DFT results

Zr3CuO (Cmcm) by DFT (r2SCAN) => reflectance (λ = 450 nm) 50 %, reflectance (λ = 550 nm) 54 %, reflectance (λ = 633 nm) 57 %, reflectance (λ = 650 nm) 57 %
amorphous Ti0.6B0.4O1.31N0.33 on GaN by r²SCAN with hybrid band edges (remark: a learned potential made the glass) => VBO (barrier for holes) 0.255 eV
TiTa3In2C2 (P3m1) by DFT (r2SCAN) => volume per atom 15 Å^3/atom
Fe4O5(001) surface (Cmcm), outermost layer O, subsurface Fe and O and, on the other side, outermost layer Fe, subsurface O and FeO by r²SCAN+U => surface energy averaged over both terminations 1.14 J/m², directionally averaged mean tensile surface stress f -1.0 N/m
Cu2HfIn (Fm-3m) by DFT (r2SCAN) => volume per atom 16 Å^3/atom
AgMg2GaTe4 (I-42m) by r²SCAN+rVV10 => hull distance 15 meV atom⁻¹, cohesive energy 3.13 eV per atom, crystallographic density Dx 4.81 g/cm3, DFT+SOC formation energy -0.641 eV per atom
LaRhGeSi2 (I4mm) by DFT (r2SCAN) => average QTAIM atomic volume of La 20.9 Å³, average QTAIM atomic volume of Rh 21.0 Å³, average QTAIM atomic volume of Ge 19.6 Å³, average QTAIM atomic volume of Si 15.9 Å³
YPtP2 (I-4m2) by hybrid DFT (HSE06) => compression modulus 135 GPa
LaAgSb2O5 (Pc) by r²SCAN+rVV10 => calculated energy band gap 1.1 eV
Cs2SnTe5 (I4/mcm), temperature: 300 by hybrid DFT (HSE06) => κph at 300 K along the most thermally conductive direction, from the BTE at the HSE06 level 0.61 W m-1 K-1, orientation-averaged phonon thermal conductivity at 300 K excluding phonon-isotope scattering (BTE with the HSE06 hybrid functional) 0.35 W m-1 K-1, Γ_4ph/Γ_total of heat-carrying modes (300 K, BTE, HSE06) 19.4 %, Λ50 at 300 K (phonon BTE, HSE06) 4.4 nm, lattice thermal conductivity κa at 300 K (Boltzmann transport, HSE06 hybrid functional) 0.22 W m-1 K-1, κL along b at 300 K (BTE, HSE06) 0.22 W m-1 K-1
monoclinic CaFeO3 by hybrid DFT (HSE06) => volume per atom 11 Å^3/atom
LiFeW2O8 (C2/c) by r²SCAN+U => calculated energy band gap 2.8 eV
PrPt (Pnma) by DFT (r2SCAN) => shear modulus 30.5 GPa, Young's modulus (Y) 82.9 GPa, Poisson's ratio ν 0.36, crystallographic density Dx 11.3 g/cm3, bulk modulus of elasticity 97.3 GPa, universal anisotropy index A^U 0.31
MnCr2O4 (Fd-3m) by r²SCAN+U => calculated minimum direct band gap 2.93 eV [experiment: band gap 2.5 eV (single crystal, 10 K, optical conductivity onset from reflectivity)]
La2MnO6 (C2/c) by r²SCAN+U shifted to the HSE06 gap => refractive index n at 4° from [010] (λ = 589 nm) 2.30, n (λ = 589 nm, E at 5° to c) 2.35, refractive index n for 589 nm light polarised nearly normal to the b–c plane 2.53
ThRhP (P63/mmc) by hybrid DFT (HSE06) => calculated energy band gap 0.0 eV